DFT results

| Formula | Space group | Theory | Remark | Result | measured |
|---|---|---|---|---|---|
| InSb (indium(III) antimonide) | - | HSEsol | without LO-TO splitting | highest zone-center phonon 183 cm⁻¹ | highest zone-centre phonon = 180 cm⁻¹ (zinc blende, Raman spectroscopy) |
| Pu₃Al | Pm-3m | r²SCAN | - | volume 25.1 Å³ per atom | - |